Simulation summary

We ran r2SCAN on Cu3Li4NaF12 in Im-3, cubic and found that its unscreened free-electron (Drude) plasma energy is 0.15 eV, its interband threshold energy Eib is 2.64 eV, its solar absorptance of an opaque sample is 92 %, its luminous transmittance of a 10 nm thick film is 94 % and its interband ε2 averaged over 800–2500 nm is 0.15. We ran r2SCAN on SrAg7Al5 in Imm2 and found that its unscreened free-electron (Drude) plasma energy is 4.27 eV, its smallest principal value of unscreened ħω_p is 3.67 eV, its lowest bulk plasmon energy is 8.78 eV, its plasmonic quality factor −ε1/ε2 at 633 nm is 0.63, its solar absorptance of an opaque sample is 29 % and its luminous transmittance of a 10 nm thick film is 21 %. When ScPd2O4 in I41/a, tetragonal is calculated with r2SCAN, the unscreened free-electron (Drude) plasma energy is 3.11 eV, the smallest principal value of unscreened ħω_p is 0.30 eV, the solar absorptance of an opaque sample is 68 %, the luminous transmittance of a 10 nm thick film is 70 %, the width of the hyperbolic frequency range is 0.73 eV and the interband ε2 averaged over 800–2500 nm is 2.6. We ran r2SCAN on AlAg6Sr12 in Im-3, cubic and found that its unscreened free-electron (Drude) plasma energy is 1.74 eV, its lowest bulk plasmon energy is 4.60 eV, its above-plasmon transparency window width is 0.00 eV, its plasmonic quality factor −ε1/ε2 at 633 nm is 0.57, its solar absorptance of an opaque sample is 38 % and its luminous transmittance of a 10 nm thick film is 43 %. When CoCaSi3 in Cmmm, orthorhombic is calculated with r2SCAN, the unscreened free-electron (Drude) plasma energy is 4.14 eV, the smallest principal value of unscreened ħω_p is 3.18 eV, the lowest bulk plasmon energy is 16.75 eV, the solar absorptance of an opaque sample is 49 %, the luminous transmittance of a 10 nm thick film is 41 % and the width of the hyperbolic frequency range is 0.00 eV. When Pd2Te3Se in C2/m, monoclinic is calculated with r2SCAN+rVV10, the unscreened free-electron (Drude) plasma energy is 3.48 eV, the smallest principal value of unscreened ħω_p is 2.48 eV, the lowest bulk plasmon energy is 17.57 eV, the plasmonic quality factor −ε1/ε2 at 633 nm is 0.19, the solar absorptance of an opaque sample is 41 % and the luminous transmittance of a 10 nm thick film is 21 %. We ran r2SCAN on BaIrPd2In4 in R-3m and found that its unscreened free-electron (Drude) plasma energy is 4.37 eV, its smallest principal value of unscreened ħω_p is 2.43 eV, its lowest bulk plasmon energy is 11.09 eV, its plasmonic quality factor −ε1/ε2 at 633 nm is 0.36, its solar absorptance of an opaque sample is 45 % and its luminous transmittance of a 10 nm thick film is 41 %. We ran r2SCAN on CaMg4Au5 in P4/mmm and found that its unscreened free-electron (Drude) plasma energy is 7.43 eV, its smallest principal value of unscreened ħω_p is 5.86 eV, its lowest bulk plasmon energy is 8.58 eV, its plasmonic quality factor −ε1/ε2 at 633 nm is 1.3, its solar absorptance of an opaque sample is 18 % and its luminous transmittance of a 10 nm thick film is 26 %. When In2Zr5Ge2 in Cmce, orthorhombic is calculated with r2SCAN, the unscreened free-electron (Drude) plasma energy is 2.39 eV, the smallest principal value of unscreened ħω_p is 1.30 eV, the lowest bulk plasmon energy is 15.81 eV, the solar absorptance of an opaque sample is 48 %, the luminous transmittance of a 10 nm thick film is 26 % and the width of the hyperbolic frequency range is 0.00 eV. When hexagonal FeMnGe is calculated with r2SCAN, the unscreened free-electron (Drude) plasma energy is 5.17 eV, the smallest principal value of unscreened ħω_p is 4.90 eV, the lowest bulk plasmon energy is 19.27 eV, the plasmonic quality factor −ε1/ε2 at 633 nm is 0.02, the solar absorptance of an opaque sample is 43 % and the luminous transmittance of a 10 nm thick film is 27 %. We ran r2SCAN on La2CCl in R-3m, rhombohedral and found that its unscreened free-electron (Drude) plasma energy is 3.50 eV, its smallest principal value of unscreened ħω_p is 1.77 eV, its lowest bulk plasmon energy is 11.34 eV, its interband threshold energy Eib is 0.40 eV, its solar absorptance of an opaque sample is 65 % and its luminous transmittance of a 10 nm thick film is 66 %. When Mn5SiP2 in Immm is calculated with r2SCAN, the unscreened free-electron (Drude) plasma energy is 3.10 eV, the lowest bulk plasmon energy is 19.26 eV, the solar absorptance of an opaque sample is 45 %, the luminous transmittance of a 10 nm thick film is 28 % and the interband ε2 averaged over 800–2500 nm is 37. When Ni2Ta3Zr in Fmm2, orthorhombic is calculated with r2SCAN, the unscreened free-electron (Drude) plasma energy is 3.54 eV, the smallest principal value of unscreened ħω_p is 3.14 eV, the lowest bulk plasmon energy is 19.13 eV, the plasmonic quality factor −ε1/ε2 at 633 nm is 0.23, the solar absorptance of an opaque sample is 36 % and the luminous transmittance of a 10 nm thick film is 20 %. When Mo in Pm-3n is calculated with r2SCAN, the unscreened free-electron (Drude) plasma energy is 4.86 eV, the lowest bulk plasmon energy is 11.06 eV, the plasmonic quality factor −ε1/ε2 at 633 nm is 0.29, the solar absorptance of an opaque sample is 30 %, the luminous transmittance of a 10 nm thick film is 11 % and the interband ε2 averaged over 800–2500 nm is 76. Measurements on Mo (Im-3m) find a plasma energy of 7.2 eV (295 K, Drude fit). We ran r2SCAN on Zn6Pt2Rh in C2/m, monoclinic and found that its unscreened free-electron (Drude) plasma energy is 6.15 eV, its smallest principal value of unscreened ħω_p is 4.95 eV, its lowest bulk plasmon energy is 13.07 eV, its plasmonic quality factor −ε1/ε2 at 633 nm is 0.46, its solar absorptance of an opaque sample is 34 % and its luminous transmittance of a 10 nm thick film is 28 %. When Au4Ca3Ge4 in Immm, orthorhombic is calculated with r2SCAN, the unscreened free-electron (Drude) plasma energy is 4.40 eV, the smallest principal value of unscreened ħω_p is 4.12 eV, the lowest bulk plasmon energy is 12.78 eV, the plasmonic quality factor −ε1/ε2 at 633 nm is 0.03, the solar absorptance of an opaque sample is 45 % and the luminous transmittance of a 10 nm thick film is 43 %. When AuPtBaSb2 in P21/m, monoclinic is calculated with r2SCAN+rVV10, the unscreened free-electron (Drude) plasma energy is 3.79 eV, the smallest principal value of unscreened ħω_p is 2.50 eV, the lowest bulk plasmon energy is 11.58 eV, the solar absorptance of an opaque sample is 44 %, the luminous transmittance of a 10 nm thick film is 35 % and the width of the hyperbolic frequency range is 0.00 eV. We ran r2SCAN on ZnCu4Pd4 in I4/mmm, tetragonal and found that its unscreened free-electron (Drude) plasma energy is 6.47 eV, its smallest principal value of unscreened ħω_p is 6.28 eV, its plasmonic quality factor −ε1/ε2 at 633 nm is 0.57, its solar absorptance of an opaque sample is 33 %, its luminous transmittance of a 10 nm thick film is 30 % and its width of the hyperbolic frequency range is 0.00 eV. When Ni2HoP2 in I4/mmm, tetragonal is calculated with r2SCAN, the unscreened free-electron (Drude) plasma energy is 4.31 eV, the smallest principal value of unscreened ħω_p is 4.09 eV, the lowest bulk plasmon energy is 18.84 eV, the solar absorptance of an opaque sample is 48 %, the luminous transmittance of a 10 nm thick film is 33 % and the width of the hyperbolic frequency range is 0.00 eV. We ran r2SCAN on Al3ZnY3Si2 in P-62m, hexagonal and found that its unscreened free-electron (Drude) plasma energy is 3.03 eV, its smallest principal value of unscreened ħω_p is 2.70 eV, its lowest bulk plasmon energy is 14.87 eV, its solar absorptance of an opaque sample is 44 %, its luminous transmittance of a 10 nm thick film is 15 % and its width of the hyperbolic frequency range is 0.00 eV. When GaCu4Ba2Ge3 in P-4m2, tetragonal is calculated with r2SCAN, the unscreened free-electron (Drude) plasma energy is 4.71 eV, the smallest principal value of unscreened ħω_p is 3.67 eV, the lowest bulk plasmon energy is 12.24 eV, the plasmonic quality factor −ε1/ε2 at 633 nm is 0.57, the solar absorptance of an opaque sample is 40 % and the luminous transmittance of a 10 nm thick film is 44 %. When Al9Co3Si in P63/mmc, hexagonal is calculated with r2SCAN, the unscreened free-electron (Drude) plasma energy is 3.58 eV, the smallest principal value of unscreened ħω_p is 3.26 eV, the lowest bulk plasmon energy is 18.93 eV, the plasmonic quality factor −ε1/ε2 at 633 nm is 0.04, the solar absorptance of an opaque sample is 38 % and the luminous transmittance of a 10 nm thick film is 16 %. When SnGa3Ag4La2 in P-4m2, tetragonal is calculated with r2SCAN, the unscreened free-electron (Drude) plasma energy is 4.85 eV, the smallest principal value of unscreened ħω_p is 4.17 eV, the lowest bulk plasmon energy is 11.89 eV, the plasmonic quality factor −ε1/ε2 at 633 nm is 0.43, the solar absorptance of an opaque sample is 38 % and the luminous transmittance of a 10 nm thick film is 32 %. We ran r2SCAN on hollandite-type Ru4KO8 and found that its unscreened free-electron (Drude) plasma energy is 1.29 eV, its smallest principal value of unscreened ħω_p is 0.38 eV, its lowest bulk plasmon energy is 10.65 eV, its solar absorptance of an opaque sample is 69 %, its luminous transmittance of a 10 nm thick film is 64 % and its width of the hyperbolic frequency range is 0.00 eV.